Co3NiB4 (Pm)
functional: r2SCAN meta-GGA
average Bader charge of Co: 0.26 e
average Bader charge of Ni: 0.24 e
average Bader charge of B: -0.25 e

cubic In<sub>2</sub>O<sub>3</sub>, Sn<sub>In</sub>–C<sub>O</sub>
functional: HSE06 hybrid DFT
remark: C_O–Sn_In(+5) may not be converged
metastable (+6/+5) level relative to the valence band maximum: 0.30 eV
metastable (+6/+5) level's depth below the conduction band minimum: 2.30 eV
metastable (+5/+4) level relative to the valence band maximum: 2.58 eV
metastable (+5/+4) level's depth below the conduction band minimum: 0.02 eV

rhombohedral Sc-Pd-Au compound Sc<sub>4</sub>Pd<sub>3</sub>Au (No. 166)
functional: r2SCAN meta-GGA
average Bader charge of Sc: 1.62 e
average Bader charge of Pd: -1.57 e
average Bader charge of Au: -1.77 e

C<sub>66</sub>H<sub>26</sub>Si<sub>8</sub> glass (mass density 2.274 g cm⁻³)
functional: r2SCAN+rVV10
remark: a learned potential made the glass
harmonic c<sub>V</sub> at 500 K: 1.36 J/(g K)
harmonic c<sub>V</sub> at 600 K: 1.54 J/(g K)

hexagonal Ho-Ni-Al compound HoNiAl (No. 189)
functional: r2SCAN meta-GGA
n(Ho 5d) per atom summed over filled states: 2.3
occupied Ho 5d band center relative to the Fermi level: -2.30 eV
n(Ni 3d) per atom summed over filled states: 8.9
occupied Ni 3d band center relative to the Fermi level: -1.97 eV
n(Al 3p) per atom summed over filled states: 2.3
occupied Al 3p band center relative to the Fermi level: -2.70 eV

pyrochlore Bi<sub>2</sub>Sn<sub>2</sub>O<sub>7</sub> (No. 227)
functional: r2SCAN meta-GGA
NN Sn–O separation: 2.07 Å
NN Bi–O separation: 2.30 Å

chalcopyrite-type CuPN<sub>2</sub>
functional: r2SCAN meta-GGA
energy above the convex hull: 16 meV per atom
cohesion energy: 4.48 eV atom⁻¹
theoretical density: 5.32 g/cc

tetragonal ordered Hf<sub>3</sub>In<sub>0.8</sub>Al<sub>0.2</sub> (No. 123)
functional: r2SCAN meta-GGA
Drude plasma energy ħΩ_p: 3.09 eV
rms band velocity at the Fermi level: 3.24 ×10⁵ m/s
product of resistivity and mean free path: 17.6 ×10⁻¹⁶ Ω m²
minimum unscreened plasma frequency: 2.95 eV
Drude plasma energy (maximum over directions): 3.16 eV
resistivity–mean free path product along the best axis: 16.6 ×10⁻¹⁶ Ω m²

monoclinic ordered Sn<sub>0.25</sub>Ge<sub>0.75</sub>S (No. 6), at 300 K
functional: r2SCAN+rVV10
lattice thermal conductivity (κ<sub>l</sub>) along [100]: 2.5 W/m·K
phonon thermal conductivity along b: 7.0 W/m·K
lattice thermal conductivity along the c axis: 1.4 W/m·K

rhombohedral sodium silver beryllium fluoride NaAg<sub>2</sub>Be<sub>2</sub>F<sub>7</sub> (No. 155)
functional: r2SCAN meta-GGA
E<sub>form</sub>: -2.6 eV atom⁻¹

tetragonal Sc-Ni-Rh compound Sc<sub>5</sub>NiRh<sub>4</sub> (No. 123)
functional: r2SCAN meta-GGA
CIELAB lightness: 71
a* coordinate in CIELAB color space: 10
b* value: 16
chroma C*: 20

ZrW2O8 (Pmn21)
functional: r2SCAN meta-GGA
volume: 18 A^3/atom
lab value: ZrW2O8 (P213): volume 17.44 Å³/atom (diffraction)

La2Rh3Al (R-3m)
functional: PET-OMat-S (machine-learned potential)
remark: without LO-TO splitting
highest phonon wavenumber at q = 0 (without LO–TO splitting): 318 cm^-1

orthorhombic Ca-La-Ni-In compound CaLaNi<sub>2</sub>In<sub>4</sub> (No. 38)
functional: r2SCAN meta-GGA
Drude plasma energy ħΩ_p: 3.43 eV
rms band velocity at the Fermi level: 4.40 ×10⁵ m/s
product of resistivity and mean free path: 20.0 ×10⁻¹⁶ Ω m²
minimum unscreened plasma frequency: 3.38 eV
Drude plasma energy (maximum over directions): 3.52 eV
resistivity–mean free path product along the best axis: 19.8 ×10⁻¹⁶ Ω m²

monoclinic Ca<sub>4</sub>AsCl<sub>5</sub> (No. 12)
functional: HSE06 hybrid DFT
calculated min. direct gap: 2.58 eV
calculated band-gap energy (incl. SOC): 2.55 eV

monoclinic bismuth zirconium oxide Bi<sub>2</sub>Zr<sub>2</sub>O<sub>7</sub> (No. 4)
functional: r2SCAN meta-GGA
n(O 2p) per atom summed over filled states: 5.0
occupied O 2p band centre relative to the VBM: -2.26 eV

In3 Se8 Tl3 U1 (R-3m)
functional: r2SCAN+rVV10
energy above the convex hull: 48 meV per atom
cohesion energy: 3.63 eV atom⁻¹
theoretical density: 7.09 g/cc
formation energy per atom including spin-orbit coupling: -0.759 eV atom⁻¹

orthorhombic sodium thallium calcium chloride NaTl<sub>2</sub>CaCl<sub>5</sub> (No. 36)
functional: r2SCAN+rVV10
average Bader charge of Na: 0.87 e
average Bader charge of Tl: 0.75 e
average Bader charge of Ca: 1.60 e
average Bader charge of Cl: -0.79 e

hexagonal manganese tungsten phosphide MnWP<sub>2</sub> (No. 194)
functional: DFT-LDA
remark: without LO-TO splitting
highest phonon wavenumber at q = 0 (without LO–TO splitting): 427 cm^-1

cubic Cu<sub>3</sub>VS<sub>4</sub>(110) covered by fcc Au(111)
functional: r2SCAN+rVV10
remark: this method failed a lab check: work of separation
interfacial work of separation: 1.02 J/m^2

monoclinic Cs<sub>3</sub>Rb<sub>3</sub>H<sub>3</sub>BrCl<sub>2</sub> (No. 8)
functional: vdW-DF3-opt1
electron band mass: 0.49 m₀

rhombohedral Ba-La-Ru compound BaLa<sub>2</sub>Ru (No. 166), 99Ru Mössbauer spectrum
functional: r2SCAN meta-GGA
Ru Mössbauer shift δ (w.r.t. Ru metal): 0.39 mm/s
nuclear quadrupole coupling constant of ruthenium: -0.27 mm/s
asymmetry parameter of the electric field gradient at Ru: 0.00

hexagonal gallium sulfide GaS (No. 187)
functional: r2SCAN+rVV10
hole effective mass in the ab plane: 2.5 m₀
c-axis hole mass m<sub>h</sub>,c: 0.21 m₀

HfZrPd2Sn2 (Pm)
functional: r2SCAN meta-GGA
energy above the convex hull: 0.0 meV per atom
cohesion energy: 5.28 eV atom⁻¹
theoretical density: 9.38 g/cc
formation energy per atom including spin-orbit coupling: -0.818 eV atom⁻¹

monoclinic chromium vanadium selenide Cr<sub>2</sub>VSe<sub>4</sub> (No. 12)
functional: r2SCAN shifted to the HSE06 gap
n (λ = 589 nm, E at 25° to a): 3.90
n(589 nm) at 46° from c: 3.97
n(589 nm) at 19° from the b axis: 4.50

monoclinic Dy<sub>2</sub>OS<sub>2</sub> (No. 14), vanadium-for-Dy substitution, site 4e at 0.08 0.14 0.32
functional: r2SCAN with HSE06 band edges
ZPL energy for hole capture by the -1 charge state: 2.11 eV
d<sub>FC</sub> (hole capture, initial charge state -1): 0.81 eV
average vibrational quantum for hole capture by a center of charge -1: 40 meV
lower limit of the Huang-Rhys parameter for hole capture at q = -1: 20.1
classical NMP hole-capture barrier (initial charge state -1): 0.52 eV
E<sub>em</sub> (radiative h⁺ capture, initial charge -1): 1.30 eV

triclinic Sc<sub>5</sub>SeS<sub>5</sub> (010) (No. 2), 5.5 Å film
functional: PET-OMat-S (machine-learned potential)
surface energy γ: 1.5 J/m^2

tetragonal Ca-Pt compound Ca<sub>4</sub>Pt (No. 141)
functional: r2SCAN meta-GGA
imaginary part of the interband dielectric function at 0.5 eV: 64
imaginary part of the interband dielectric function at 0.75 eV: 36
imaginary part of the interband dielectric function at 1 eV: 36
imaginary part of the interband dielectric function at 1.25 eV: 20
imaginary part of the interband dielectric function at 1.5 eV: 13
imaginary part of the interband dielectric function at 2 eV: 5.0

orthorhombic C<sub>10</sub>H<sub>8</sub>N<sub>6</sub>Se<sub>2</sub>Zn (001) (No. 64), top layer Se, then 2 H, C<sub>2</sub>N<sub>2</sub> (out of C<sub>2</sub>N<sub>3</sub>), C, C<sub>4</sub>H<sub>4</sub>, C<sub>2</sub>N<sub>3</sub>, 2 H and Zn, from the bulk band edges
functional: r2SCAN+rVV10
E<sub>vac</sub> − E<sub>CBM</sub>: 4.1 eV

SrCa3S4 (Cmmm), holes
functional: r2SCAN + SOC
maximum S²σ/τ at 300 K for abs(S) ≥ 100 μV/K: 9.2 ×10¹⁰ W/(m K² s)

rutile-type IrO<sub>2</sub> (210)
functional: r2SCAN+rVV10
surface energy γ: 2.4 J/m^2

monoclinic copper scandium selenide CuSc<sub>6</sub>Se<sub>5</sub> (No. 12)
functional: r2SCAN meta-GGA
shear modulus of elasticity: 52.0 GPa
Young's modulus E: 128 GPa
Poisson's ratio: 0.23
theoretical density: 4.97 g/cc
modulus of hydrostatic compression: 79.0 GPa
Ranganathan–Ostoja-Starzewski anisotropy index: 0.36